| crystal | space group | lab value | functional | remark | result |
|---|---|---|---|---|---|
| F8 Na3 Ti1 | No. 63 | - | HSE06 | - | largest unsigned sphere-projected magnetic moment among fluorine sites 0.48 Bohr magnetons |
| Rb3Ag2ZnF9 | P-3m1 | - | HSE06 | - | largest unsigned sphere-projected magnetic moment among silver sites 0.54 Bohr magnetons; largest unsigned sphere-projected magnetic moment among fluorine sites 0.17 Bohr magnetons |
| Cu1 O6 Pd1 Rh2 | No. 65 | - | HSE06 | - | largest unsigned sphere-projected magnetic moment among copper sites 0.75 Bohr magnetons; largest unsigned sphere-projected magnetic moment among rhodium sites 0.38 Bohr magnetons; largest unsigned sphere-projected magnetic moment among oxygen sites 0.20 Bohr magnetons; largest unsigned sphere-projected magnetic moment among palladium sites 0.20 Bohr magnetons |
| Co1 F12 Os2 | No. 2 | - | HSE06 | - | largest unsigned sphere-projected magnetic moment among cobalt sites 2.65 Bohr magnetons; largest unsigned sphere-projected magnetic moment among osmium sites 1.38 Bohr magnetons; largest unsigned sphere-projected magnetic moment among fluorine sites 0.16 Bohr magnetons |
| Bi2 Co1 Mg1 O6 | No. 14 | - | HSE06 | - | largest unsigned sphere-projected magnetic moment among oxygen sites 0.16 Bohr magnetons; largest unsigned sphere-projected magnetic moment among cobalt sites 0.10 Bohr magnetons |
| double perovskite LiLa2ReO6 | - | - | HSE06 | - | largest unsigned sphere-projected magnetic moment among rhenium sites 0.89 Bohr magnetons |
| F6 Rb5 | No. 12 | - | HSE06 | - | largest unsigned sphere-projected magnetic moment among fluorine sites 0.18 Bohr magnetons |
| Li5 O8 Rh3 | No. 2 | - | HSE06 | - | largest unsigned sphere-projected magnetic moment among rhodium sites 0.52 Bohr magnetons; largest unsigned sphere-projected magnetic moment among oxygen sites 0.10 Bohr magnetons |
| Sr2MnO4 | I4/mmm | ordered moment 2.42 μB (K2NiF4 type, for Mn, along c, neutron diffraction) | HSE06 | - | largest unsigned sphere-projected magnetic moment among manganese sites 2.58 Bohr magnetons |
| Cd2 F9 Ni1 Tl3 | No. 164 | - | HSE06 | - | largest unsigned sphere-projected magnetic moment among nickel sites 1.76 Bohr magnetons |
| NiSeO3 | Pnma | ordered moment 2.11 μB (for Ni, 2.3 K, neutron powder diffraction) | HSE06 | - | largest unsigned sphere-projected magnetic moment among nickel sites 1.73 Bohr magnetons |
| F2 Li2 Mn1 O8 P2 V1 | No. 2 | - | HSE06 | - | largest unsigned sphere-projected magnetic moment among manganese sites 3.37 Bohr magnetons; largest unsigned sphere-projected magnetic moment among vanadium sites 1.52 Bohr magnetons |
| Cr1 Mo1 O6 Sr2 | No. 12 | - | HSE06 | - | largest unsigned sphere-projected magnetic moment among chromium sites 2.36 Bohr magnetons; largest unsigned sphere-projected magnetic moment among molybdenum sites 0.49 Bohr magnetons |
| Ag1 O6 V2 | No. 15 | - | HSE06 | - | largest unsigned sphere-projected magnetic moment among silver sites 0.53 Bohr magnetons |
| Ni3 O16 P4 Ti1 | No. 6 | - | HSE06 | - | largest unsigned sphere-projected magnetic moment among nickel sites 1.70 Bohr magnetons; largest unsigned sphere-projected magnetic moment among oxygen sites 0.14 Bohr magnetons |
| Co1 O2 Rb1 | No. 122 | - | HSE06 | - | largest unsigned sphere-projected magnetic moment among cobalt sites 2.84 Bohr magnetons |
| Ag1 Ca2 O8 Rh3 | No. 160 | - | HSE06 | - | largest unsigned sphere-projected magnetic moment among rhodium sites 0.50 Bohr magnetons; largest unsigned sphere-projected magnetic moment among oxygen sites 0.24 Bohr magnetons |
| Mn7 O12 Pr1 | No. 148 | - | HSE06 | 4f moments left out | largest unsigned sphere-projected magnetic moment among manganese sites 3.57 Bohr magnetons |
| Co1 Ga1 O4 Yb1 | No. 160 | - | HSE06 | - | largest unsigned sphere-projected magnetic moment among cobalt sites 2.53 Bohr magnetons; largest unsigned sphere-projected magnetic moment among ytterbium sites 0.97 Bohr magnetons |
| CaYNiSe3 | C2/m | - | HSE06 | - | largest unsigned sphere-projected magnetic moment among nickel sites 0.93 Bohr magnetons |
| cubic perovskite potassium cobalt fluoride | - | ordered moment 3.3 μB (perovskite, for Co) | HSE06 | - | largest unsigned sphere-projected magnetic moment among cobalt sites 2.64 Bohr magnetons |
| C10H10Br6CuN2 | No. 2 | - | HSE06 | - | largest unsigned sphere-projected magnetic moment among copper sites 0.59 Bohr magnetons |
| FeNbO4 (iron(III) niobate) | No. 119 | - | HSE06 | - | largest unsigned sphere-projected magnetic moment among iron sites 4.00 Bohr magnetons |
| C4H4Mn3O10P2 | P-1 | - | HSE06 | - | largest unsigned sphere-projected magnetic moment among manganese sites 4.23 Bohr magnetons |
| Br6 Cl2 Fe2 Ni1 | No. 147 | - | HSE06 | - | largest unsigned sphere-projected magnetic moment among iron sites 3.83 Bohr magnetons; largest unsigned sphere-projected magnetic moment among nickel sites 1.60 Bohr magnetons; largest unsigned sphere-projected magnetic moment among chlorine sites 0.20 Bohr magnetons |
| Co1 K4 O8 P2 | No. 12 | - | HSE06 | - | largest unsigned sphere-projected magnetic moment among cobalt sites 2.65 Bohr magnetons |
| Cr2P4O13 | P21/c | - | HSE06 | - | largest unsigned sphere-projected magnetic moment among chromium sites 2.44 Bohr magnetons |
| Ag1 O6 P2 | No. 63 | - | HSE06 | - | largest unsigned sphere-projected magnetic moment among silver sites 0.58 Bohr magnetons |
| Co1 Ni1 Se6 | No. 2 | - | HSE06 | - | largest unsigned sphere-projected magnetic moment among nickel sites 1.18 Bohr magnetons; largest unsigned sphere-projected magnetic moment among cobalt sites 0.11 Bohr magnetons |
| KCoFe(PO4)2 | P21/c | - | HSE06 | - | largest unsigned sphere-projected magnetic moment among iron sites 3.98 Bohr magnetons; largest unsigned sphere-projected magnetic moment among cobalt sites 2.61 Bohr magnetons; largest unsigned sphere-projected magnetic moment among oxygen sites 0.10 Bohr magnetons |
| Am1 Mn1 O6 Sb1 | No. 163 | - | HSE06 | - | largest unsigned sphere-projected magnetic moment among americium sites 5.45 Bohr magnetons; largest unsigned sphere-projected magnetic moment among manganese sites 2.69 Bohr magnetons |
| Cu1 F6 Li2 Mg1 | No. 1 | - | HSE06 | - | largest unsigned sphere-projected magnetic moment among copper sites 0.83 Bohr magnetons |